{"formula": "cristobalite-type boron orthophosphate", "sg": "I-4, tetragonal", "case": "under biaxial strain of +0.5% in the (001) plane", "xc": "DFT (LDA)", "E_strained − E_unstrained [meV atom⁻¹]": 0.132, "direction-averaged in-plane stress σ_ip (positive for tension) [GPa]": 0.412}
{"formula": "CuAu-ordered Ga0.5Al0.5As", "case": "under biaxial strain of +1.2% in the (110) plane", "xc": "rev-vdW-DF2", "E_strained − E_unstrained [meV atom⁻¹]": 2.080, "direction-averaged in-plane stress σ_ip (positive for tension) [GPa]": 1.223}
{"formula": "CaBC5", "sg": "C2, monoclinic", "xc": "DFT (r2SCAN)", "mean atomic volume [Å^3/atom]": 10.8}
{"formula": "AuPt", "sg": "R-3m, rhombohedral", "xc": "DFT (PBEsol)", "mean atomic volume [Å^3/atom]": 15.9}
{"formula": "In3TlPdNa", "sg": "Pmma, orthorhombic", "xc": "a learned potential, at 300 K with vibrations, on a structure that the potential relaxed and DFT didn't", "V(300 K) from an ML potential including phonons [Å^3/atom]": 23.45}
{"formula": "BaZnAsH", "sg": "P4/nmm", "xc": "DFT (r2SCAN)", "theoretical density [g/cm^3]": 5.43, "energy relative to the most stable decomposition products [meV atom⁻¹]": 81, "atomisation energy per atom [eV/atom]": 2.97}
{"formula": "InSb2S4I", "sg": "C2/m, monoclinic", "xc": "r2SCAN, of the electrons alone, at long wavelengths", "optical anisotropy Δn": 0.546, "refraction index": 3.169}
{"formula": "TaW7", "sg": "P-4m2, tetragonal", "xc": "EAM (force field)", "lowest zone-center optical phonon frequency (negative if imaginary) [cm-1]": 102.8}
{"formula": "Au2S (digold sulfide)", "sg": "Pn-3m, cubic", "case": "under biaxial strain of +2% in the (001) plane", "xc": "PBEsol+D3", "mean atomic volume [Å^3/atom]": 23.4, "experimental value": "unstrained Au2S (Pn-3m): volume 21.09 Å³/atom (diffraction)"}
{"formula": "cristobalite-type boron arsenate", "case": "under biaxial strain of +1% in the (001) plane", "xc": "hybrid DFT (HSE06)", "calculated direct gap E_g,dir [eV]": 7.131}
{"formula": "Ag3Fe", "sg": "Pm-3m, cubic", "xc": "DFT (r2SCAN)", "remark": "not the ground state", "net magnetic moment μ [Bohr magnetons per atom]": 0.78}
{"formula": "FeNb2C", "sg": "P6_3/mmc, hexagonal", "case": "without spin polarization", "xc": "DFT (r2SCAN)", "formation energy per atom [eV/atom]": -0.03}
{"formula": "PbThF6", "sg": "Pc", "xc": "r2SCAN+rVV10", "energy relative to the most stable decomposition products [meV atom⁻¹]": -41}
{"formula": "HgY2O2Cl4", "sg": "P2_1, monoclinic", "xc": "DFT (r2SCAN)", "rigidity modulus [GPa]": 13, "Young's modulus E [GPa]": 32}
{"formula": "Bi2TlBS5", "sg": "P2_1/m, monoclinic", "xc": "r2SCAN+rVV10", "net magnetic moment μ [Bohr magnetons per atom]": 0.00}
{"formula": "half-Heusler CdLiAs", "sg": "F-43m, cubic", "xc": "r2SCAN+rVV10", "mean atomic volume [Å^3/atom]": 20.3}